Formula  Symmetry  Case  lab value  Method  Remark  Result
orthorhombic Y3Ni2Rh2Si4  Immm, #71  -  -  DFT (r2SCAN)  -  permittivity at 633 nm (ε1) -1.4; permittivity at 633 nm (ε2) 13
monoclinic C17H11MnN5S2  C2/c, #15  -  -  r2SCAN+rVV10  -  energy above hull 212 meV/atom; cohesive energy 5.30 eV/atom; density 1.61 g/cm³
perovskite RbMnF3  -  -  refractive index 1.459, electronic permittivity 2.09 (single crystal, infrared reflectivity at room temperature)  r2SCAN+U shifted to the HSE06 gap  -  refractive index at long wavelengths 1.51; electronic permittivity 2.27; refractive index at 589 nm 1.52; Abbe number 78; onset of direct absorption at 1 per μm 6.84 eV; calculated onset above band gap 1.35 eV
monoclinic NbAs2  C2/m, #12  (2 0 -1) surface plane, terminated by As over As and Nb  -  DFT (r2SCAN)  -  surface energy 1.10 J/m²
tetragonal Nd4Si2O7Se3  I41/amd, #141  -  -  DFT (r2SCAN)  -  electron density of states mass 4.0 m_e; effective density of conduction states at 300 K 2e+20 per cm³; distance to the next conduction band 0.00 eV; hole mass 1.1 m_e; hole density of states mass 1.0 m_e; effective density of valence states at 300 K 2.6e+19 per cm³
orthorhombic (NO2)NbF6  Cmmm, #65  (0 1 1) surface plane  -  r2SCAN+rVV10  -  surface energy 0.27 J/m²
trigonal Cd2HgZn3Te6  P3m1, #156  -  -  PET-OMat-S (machine-learned potential)  without LO-TO splitting  top optical phonon 179 cm⁻¹
trigonal Rb3NiNp2O9  P-3m1, #164  -  -  hybrid DFT (HSE06)  -  calculated least direct gap 1.47 eV
orthorhombic Cu2Ga  Pnma, #62  -  -  DFT (r2SCAN)  -  resistivity times mean free path along worst axis 9.02 ×10⁻¹⁶ Ω m²
triclinic C11H15BF2  P-1, #2  -  -  r2SCAN+rVV10  -  gap slope with pressure -135 meV/GPa; calculated gap slope with log volume 1.66 eV; calculated least direct gap slope with log volume 1.17 eV; hydrostatic bulk modulus 12.3 GPa
monoclinic Ag2CdP8  P21/c, #14  temperature: 300, bands: hse06, carriers: holes, doping: 19  -  strained cells' stresses (r2SCAN+rVV10)  -  longitudinal modulus, as AMSET was given it 113 GPa
monoclinic Ti2Ta  P21/m, #11  niobium dopant on a titanium site (Nb_Ti) (site 1 of 8), 1/32 substitution  -  DFT (r2SCAN)  -  lattice constant a 8.587 Å; lattice constant b 4.472 Å; lattice constant c 11.58 Å; mean distance from the doped site to its 14 nearest neighbours 3.038 Å; change in volume per atom 0.047 %
monoclinic RbCu2AgTeSe  Cm, #8  -  -  MACE-MPA-0 (machine-learned potential)  -  shear modulus (Hill average) 6.90 GPa; Young's modulus (Hill average) 17.78 GPa; highest zone-centre vibration of the computed cell 299.1 cm⁻¹; energy of mixing from RbCu3TeSe and RbAg3TeSe in the P3m1 structure 0.405 meV/atom; Poisson's ratio (Hill average) 0.289; longitudinal speed of sound in a polycrystal 2.256 km/s
perovskite DyGaO3  -  -  -  DFT (r2SCAN)  -  elastic constant (C11) 318 GPa; elastic constant (C12) 156 GPa; elastic constant (C13) 148 GPa; elastic constant (C22) 303 GPa; elastic constant (C23) 143 GPa; elastic constant (C33) 327 GPa
monoclinic HgCd2Te3  Cc, #9  hole transport  -  HSE06 + spin-orbit coupling  -  highest power factor over relaxation time (300 K) 5.3 ×10¹⁰ W/(m K² s); highest power factor over relaxation time (600 K) 15 ×10¹⁰ W/(m K² s); highest power factor over relaxation time (900 K) 28 ×10¹⁰ W/(m K² s)
monoclinic LaSiP3  P21/c, #14  phosphorus monovacancy (V_P), atomic position 4e: 0.32, 0.71, 0.74  -  DD-RSH-CAM  further charges may be stable  transition level above valence band (+1/0) 1.19 eV; transition level below conduction band (+1/0) 0.02 eV
orthorhombic ZrOsP  Pnma, #62  -  -  DFT (r2SCAN)  -  field gradient Vzz (Zr) -5.07 ×10²¹ V/m²; field gradient's asymmetry (Zr) 0.31; quadrupole coupling size (Zr) 21.6 MHz; highest NQR line (Zr) 6.35 MHz; field gradient Vzz (P) 0.94 ×10²¹ V/m²
triclinic C25H28O4  P1, #1  -  -  r2SCAN+rVV10  -  mean Bader charge (C) 0.15 e; mean Bader charge (H) 0.03 e; mean Bader charge (O) -1.17 e
monoclinic Cs3In2As3  C2/m, #12  -  -  r2SCAN+rVV10  -  energy of formation -0.60 eV per atom
trigonal W2MoSe2S4  P3m1, #156  -  -  r2SCAN+rVV10  -  mean electron mass 0.46 electron masses
tetragonal La2Rh3ZnAs4  P-4m2, #115  -  -  DFT (r2SCAN)  -  density 8.34 g/cm³
monoclinic NaBaUN3  C2/c, #15  -  -  r2SCAN shifted to the HSE06 gap  -  calculated onset above band gap 0.37 eV; onset of direct absorption at 10 per μm 2.71 eV; direct absorption at 589 nm 0.00 per μm; efficiency of an ideal solar cell 0.5 μm thick by direct absorption 12.5 %
amorphous WO3-doped In2O3 (16.5 mol% WO3)  -  -  -  r2SCAN+rVV10  a learned potential made the glass  density 7.010 g/cm³; Young's modulus 105.482 GPa; mean coordination of the cations 5.661; mean bond length 2.131 Å; formation energy -1.848 eV/atom
zinc blende BeSe  F-43m, #216  -  a = 5.139 Å (sphalerite, 298 K), density 4.315 g/cm³ (sphalerite)  DFT (r2SCAN)  -  lattice constant a 5.168 Å; density 4.235 g/cm³; mean distance to the nearest neighbour 2.238 Å; mean distance from Se to its 4 nearest neighbours 2.238 Å
Ca6Bi2AsP  P21/c  Bi on P's site  -  hybrid DFT (HSE06)  further charges may be stable  transition level above valence band (+2/0) 0.08 eV; transition level below conduction band (+2/0) 1.29 eV
LaCoZn2Ga  P4/mmm  -  -  DFT (r2SCAN)  -  mean field temperature 100 K; Curie Weiss temperature 100 K
trigonal NbFe8Al3  P3m1, #156  -  -  DFT (r2SCAN)  -  bulk modulus 137 GPa
monoclinic TaCl4  C2/m, #12  negative charge carriers (e⁻)  -  HSE06 + spin-orbit coupling  -  Seebeck coefficient at 600 K (doping 1e+18 per cm³) -706 μV/K; Seebeck coefficient at 600 K (doping 1e+19 per cm³) -508 μV/K; Seebeck coefficient at 600 K (doping 1e+20 per cm³) -310 μV/K; Seebeck coefficient at 600 K (doping 1e+21 per cm³) -122 μV/K
Cd3BeS4  I-42m  -  -  r2SCAN + spin-orbit coupling  -  valence split off energy 0.059 eV; valence spin splitting 0.00 meV; conduction spin splitting 0.00 meV
orthorhombic TiRu3O8  Immm, #71  -  -  DFT (r2SCAN)  may be too low, without LO-TO splitting  highest phonon frequency 736 cm-1
Sr2CdGe3(PO4)6  C2/c  -  -  r2SCANh  -  volume 11.9 Å³ per atom
NiAs-type PtSn  P63/mmc, #194  (0001)-plane biaxial strain: +1.5%, cell clamped out of plane  unstrained PtSn (B8_1, P63/mmc): band gap 0 eV (a metal, no gap)  DFT (LDA)  -  calculated band gap 0.00 eV